Simulation summary

crystal; symmetry; case; observed; functional; remark; result
Mg2ZrPd9; P4/mmm, #123; -; -; DFT (r2SCAN); -; "interband ε2 (3 eV) 11; interband ε2 (5 eV) 6.3"
Pd8Zn2P; P4/mmm; -; -; r2SCAN+D3(BJ); -; density of states within about 0.4 eV of the Fermi level 0.620 states/eV per atom
ordered AlP0.25Sb0.75; P-4m2, #115; -; -; HSE12s; -; calculated band gap 1.39 eV
CsKLiCl3; Cmcm, #63; -; -; r2SCAN+rVV10; -; formation energy -2.22 eV per atom
SrTeSe2; Pm; interstitial H, in the growth that favours it most; -; r2SCAN+rVV10 with HSE06 band edges; -; "formation energy with Fermi level at valence band top (charge +1) 0.78 eV; formation energy with Fermi level at valence band top (charge 0) 1.71 eV"
IrGeP; Pmn21, #31; -; -; DFT (r2SCAN); -; static dielectric constant 29.1
Li3Ba6I14; P3; -; -; r2SCAN+rVV10; -; "nearest neighbours (Li–I) 2.65 Å; nearest neighbours (Ba–I) 3.47 Å"
Al2O3; P21/c; -; Al2O3 (phase not stated): band gap 8.8 eV; DFT (r2SCAN); -; calculated band gap 5.18 eV
Ca2Au4Ga3Sb; P-4m2, #115; -; -; DFT (r2SCAN); -; "states at the Fermi level per eV per atom of its element (Ca 3d) 0.40; states at the Fermi level per eV per atom of its element (Au 5d) 0.12; states at the Fermi level per eV per atom of its element (Ga 4s) 0.11; states at the Fermi level per eV per atom of its element (Ga 4p) 0.55; states at the Fermi level per eV per atom of its element (Sb 5s) 0.097; states at the Fermi level per eV per atom of its element (Sb 5p) 0.41"
Mo2C; Pbcn; (121) surface; Mo2C (phase not stated): work function 4.74 eV; DFT (r2SCAN); -; work function 4.65 eV
Cs3Al2Sb3; P21/m, #11; Mg-on-Al substitution (Mg_Al), optimal growth conditions for forming the defect; -; r2SCAN+rVV10 with HSE06 band edges; further charges may be stable; "formation energy with Fermi level at valence band top (charge +1) 0.72 eV; formation energy with Fermi level at valence band top (charge 0) 0.61 eV; formation energy with Fermi level at valence band top (charge -1) 0.86 eV"
BaPtSnSi2; I4mm, #107; -; -; SevenNet-0 (machine-learned potential); -; volume 23.3 Å³ per atom
MnReF6; R-3; -; -; r2SCAN+U; -; "mean spins with what they induce (Mn) 5 μB; mean spins with what they induce (Re) 3 μB"
Na3BrI2; Imm2, #44; -; -; DFT-PBEsol; -; "lowest optical phonon at the zone centre (negative if imaginary) 26.35 cm⁻¹; mean electronic relative permittivity 2.579; long-wavelength refractive index (mean over directions) 1.606"
Li2TaNbO6; P4mm, #99; -; -; DFT (r2SCAN); -; "electron Frohlich coupling 2.21; electron polaron binding 190 meV; electron polaron mass 1.1 m_e; mean longitudinal polar phonon 84 meV"
BaSrAl4S4Se4; C222, #21; P = 4 GPa; -; DFT-PBEsol; -; volume 23.2 Å³ per atom
BaPd2InGa; P4/nmm, #129; -; -; DFT (r2SCAN); -; "nearest neighbours (Pd–Ga) 2.57 Å; nearest neighbours (Pd–In) 2.80 Å; nearest neighbours (Ba–Pd) 3.41 Å"
BaCaSbH; P-6m2; -; -; DFT (LDA); -; volume 26.5 Å³ per atom
SrAu8Bi3; R3m, #160; -; -; DFT (r2SCAN); -; resistivity times mean free path along worst axis 38.9 ×10⁻¹⁶ Ω m²
orthorhombic NiSi; Pnma, #62; vacancy-assisted diffusion of substitutional Al on Ni sites; -; DFT (r2SCAN); -; "migration barrier (along [0 1 0]) 2.52 eV; top of the highest hop in which the guest moves 1.38 eV; upper bound on the migration barrier (in all three dimensions) 2.72 eV"
ordered CdTe0.5S0.5; P-4m2, #115; at a temperature of 300 K; -; r2SCAN+rVV10; -; "frequency below which heat is carried (50%) 25 cm-1; frequency below which heat is carried (90%) 65 cm-1"
Si3P4; P-43m, #215; lattice parameters set to Si3As4 values; -; DFT (r2SCAN); -; bulk modulus 44 GPa
LaMg2TaN4; Pmn21; -; -; DFT (r2SCAN); without LO-TO splitting; highest zone-center phonon frequency 840 cm⁻¹
Pb2ZrTiO6; I4mm, #107; -; PbZr0.5Ti0.5O3 (perovskite, P4mm): electronic permittivity 5.64 (film, spectroscopic ellipsometry); DFT (r2SCAN); -; electronic permittivity by r2SCAN 6.02